DFT results

Cu2 F9 K3 Mg1 (#123) was studied in DFT-r2SCAN, where its shear modulus equals 40.3 GPa, its modulus of elasticity equals 104 GPa, its Poisson's ratio (μ) equals 0.29, its density equals 3.80 g/cm3, its B equals 84.7 GPa and its elastic anisotropy index Aᵁ equals 0.00. Within DFT-r2SCAN, Mg1 O6 Sn1 Y2 (#146) is found to have a shear modulus of 69.9 GPa, a modulus of elasticity of 178 GPa, a Poisson's ratio (μ) of 0.28, a density of 5.53 g/cm3, a B of 124 GPa and an elastic anisotropy index Aᵁ of 0.29. Ag2 Cu1 F6 Ni1 (#14) was studied in r2SCAN+U, where its shear modulus equals 25.3 GPa, its modulus of elasticity equals 68.9 GPa, its Poisson's ratio (μ) equals 0.36, its density equals 6.13 g/cm3, its B equals 83.8 GPa and its elastic anisotropy index Aᵁ equals 0.33. Within DFT-r2SCAN, Au1 Co1 Sc4 (#15) is found to have a shear modulus of 22.5 GPa, a modulus of elasticity of 61.6 GPa, a Poisson's ratio (μ) of 0.37, a density of 5.94 g/cm3, a B of 76.9 GPa and an elastic anisotropy index Aᵁ of 2.1. Y2Ru2Si (C2/c) was studied in DFT-r2SCAN, where its shear modulus equals 28.2 GPa, its modulus of elasticity equals 78.5 GPa, its Poisson's ratio (μ) equals 0.39, its density equals 6.91 g/cm3, its B equals 119 GPa and its elastic anisotropy index Aᵁ equals 2.9. Ag1 O8 Sc1 Se2 (#12) was studied in DFT-r2SCAN, where its shear modulus equals 20.1 GPa, its modulus of elasticity equals 51.1 GPa, its Poisson's ratio (μ) equals 0.27, its density equals 4.14 g/cm3, its B equals 23.9 GPa and its elastic anisotropy index Aᵁ equals 3.0. Cu1 Rh1 Si2 Zr1 (#119) was studied in DFT-r2SCAN, where its shear modulus equals 77.3 GPa, its modulus of elasticity equals 203 GPa, its Poisson's ratio (μ) equals 0.31, its density equals 7.08 g/cm3, its B equals 178 GPa and its elastic anisotropy index Aᵁ equals 0.36. Ca1 N2 Nb1 (#166) was studied in DFT-r2SCAN, where its shear modulus equals 147 GPa and its modulus of elasticity equals 357 GPa. As1 F1 La1 Ru1 (#129) was studied in DFT-r2SCAN, where its shear modulus equals 56.3 GPa, its modulus of elasticity equals 146 GPa, its Poisson's ratio (μ) equals 0.29, its density equals 7.73 g/cm3 and its B equals 113 GPa. Na3 O6 Sb1 Sr2 (#12) was studied in DFT-r2SCAN, where its shear modulus equals 37.0 GPa, its modulus of elasticity equals 93.7 GPa, its Poisson's ratio (μ) equals 0.27, its density equals 4.41 g/cm3, its B equals 63.2 GPa and its elastic anisotropy index Aᵁ equals 1.6. Ba1 La2 Pd9 (#166) was studied in DFT-r2SCAN, where its shear modulus equals 30.7 GPa, its modulus of elasticity equals 84.5 GPa, its Poisson's ratio (μ) equals 0.38, its density equals 9.70 g/cm3, its B equals 114 GPa and its elastic anisotropy index Aᵁ equals 1.5. Within r2SCAN+U, CrAsO4 (Imma) is found to have a shear modulus of 63.7 GPa, a modulus of elasticity of 159 GPa, a Poisson's ratio (μ) of 0.24, a density of 4.13 g/cm3, a B of 102 GPa and an elastic anisotropy index Aᵁ of 0.35. Within r2SCAN+rVV10, C₂₄H₃₀B₂N₂O₂ (#2) is found to have a shear modulus of 5.7 GPa, a modulus of elasticity of 14.7 GPa, a Poisson's ratio (μ) of 0.30, a density of 1.35 g/cm3, a B of 12.0 GPa and an elastic anisotropy index Aᵁ of 1.6. ScMgAuZn (F-43m) was studied in DFT-r2SCAN, where its shear modulus equals 38.8 GPa, its modulus of elasticity equals 102 GPa, its Poisson's ratio (μ) equals 0.31, its density equals 7.70 g/cm3, its B equals 90.4 GPa and its elastic anisotropy index Aᵁ equals 2.1. NbH₁₀C₄OS₂Cl₃ (#1) was studied in r2SCAN+rVV10, where its shear modulus equals 6.2 GPa, its modulus of elasticity equals 15.8 GPa, its Poisson's ratio (μ) equals 0.27, its density equals 2.05 g/cm3, its B equals 11.5 GPa and its elastic anisotropy index Aᵁ equals 1.0. Within DFT-r2SCAN, Mg4 Sr3 Y1 (#123) is found to have a shear modulus of 15.1 GPa, a modulus of elasticity of 37.5 GPa, a Poisson's ratio (μ) of 0.25, a density of 2.72 g/cm3, a B of 24.6 GPa and an elastic anisotropy index Aᵁ of 2.1. Within DFT-r2SCAN, Cu1 N2 Sr2 (#139) is found to have a shear modulus of 36.0 GPa, a modulus of elasticity of 93.2 GPa, a Poisson's ratio (μ) of 0.29, a density of 4.85 g/cm3, a B of 74.6 GPa and an elastic anisotropy index Aᵁ of 0.76. Cu2P3O10 (P21/m) was studied in DFT-r2SCAN, where its shear modulus equals 45.7 GPa, its modulus of elasticity equals 118 GPa, its Poisson's ratio (μ) equals 0.29, its density equals 3.76 g/cm3, its B equals 85.9 GPa and its elastic anisotropy index Aᵁ equals 1.4. Th(SO4)(OH)2 (Pnma) was studied in DFT-r2SCAN, where its shear modulus equals 27.9 GPa, its modulus of elasticity equals 71.2 GPa, its Poisson's ratio (μ) equals 0.28, its density equals 4.75 g/cm3, its B equals 49.3 GPa and its elastic anisotropy index Aᵁ equals 0.72. Fe3 Sn1 (#221) was studied in DFT-r2SCAN, where its shear modulus equals 67 GPa and its modulus of elasticity equals 174 GPa. Within DFT-r2SCAN, Ca6 O8 Ru1 (#225) is found to have a shear modulus of 71 GPa and a modulus of elasticity of 176 GPa. Within DFT-r2SCAN, ScCoPt2 (I4/mmm) is found to have a shear modulus of 75 GPa and a modulus of elasticity of 198 GPa. Within DFT-r2SCAN, orthorhombic tungsten diphosphide is found to have a shear modulus of 144 GPa, a modulus of elasticity of 348 GPa, a Poisson's ratio (μ) of 0.21, a density of 9.20 g/cm3, a B of 197 GPa and an elastic anisotropy index Aᵁ of 0.12. Measurements on WP2 (Cmc21) find a density of 9.17 g/cm³ (MoP2 type) and a bulk modulus of 234 GPa (equation-of-state fit to compression data). Ti4ZnSiN2 (P-6m2) was studied in DFT-r2SCAN, where its shear modulus equals 106 GPa, its modulus of elasticity equals 263 GPa, its Poisson's ratio (μ) equals 0.24, its density equals 5.14 g/cm3, its B equals 169 GPa and its elastic anisotropy index Aᵁ equals 0.04. Ag2 Cd1 S1 Si1 Te3 (#8) was studied in r2SCAN+rVV10, where its shear modulus equals 14.4 GPa, its modulus of elasticity equals 39.1 GPa, its Poisson's ratio (μ) equals 0.36, its density equals 5.64 g/cm3, its B equals 47.2 GPa and its elastic anisotropy index Aᵁ equals 0.81. In3 Ti7 (#12) was studied in DFT-r2SCAN, where its shear modulus equals 47.4 GPa, its modulus of elasticity equals 123 GPa, its Poisson's ratio (μ) equals 0.30, its density equals 6.09 g/cm3, its B equals 103 GPa and its elastic anisotropy index Aᵁ equals 2.5. platinum digermanide (#58) was studied in DFT-r2SCAN, where its shear modulus equals 59 GPa and its modulus of elasticity equals 154 GPa. ScRu3Al2 (P-3m1) was studied in DFT-PBEsol, where its shear modulus equals 84 GPa and its modulus of elasticity equals 221 GPa. C2 La1 Li1 O6 (#15) was studied in DFT-r2SCAN, where its shear modulus equals 36.7 GPa, its modulus of elasticity equals 97.8 GPa, its Poisson's ratio (μ) equals 0.33, its density equals 3.90 g/cm3, its B equals 93.5 GPa and its elastic anisotropy index Aᵁ equals 0.93. Within DFT-r2SCAN, Cu1 Ga4 Pt1 (#123) is found to have a shear modulus of 32 GPa and a modulus of elasticity of 87 GPa. Within DFT-r2SCAN, Co1 La2 Sr1 (#160) is found to have a shear modulus of 8.0 GPa, a modulus of elasticity of 21.4 GPa, a Poisson's ratio (μ) of 0.34, a density of 4.79 g/cm3, a B of 21.0 GPa and an elastic anisotropy index Aᵁ of 0.67. Within DFT-r2SCAN, Co3 Mo1 Ni4 (#139) is found to have a shear modulus of 103 GPa, a modulus of elasticity of 267 GPa, a Poisson's ratio (μ) of 0.30, a density of 9.43 g/cm3, a B of 223 GPa and an elastic anisotropy index Aᵁ of 1.5.